DFT results

* rh-In2O3: r²SCAN+U lattice thermal conductivity along the a axis at 300 K from the Boltzmann transport equation with r2SCAN+U 16.02 W/mK, b-axis lattice thermal conductivity κl at T = 300 K from Boltzmann transport theory at the r²SCAN+U level 16.02 W/mK, lattice thermal conductivity along the c axis at 300 K (BTE, r2SCAN+U) 16.02 W/mK, lattice thermal conductivity along the most conductive direction at 300 K (BTE, r2SCAN+U) 16.02 W/mK, r2SCAN+U BTE phonon MFP at 50% thermal conductivity accumulation at 300 K 113.5 nm, average κL at 300 K without isotope scattering (r2SCAN+U, phonon BTE) 16.03 W/mK; vs expt.: In2O3 (Ia-3): thermal conductivity = 13.1 W/(m K) (300 K), thermal conductivity = 10 W/(m K) (ceramic, 298 K, approximate value)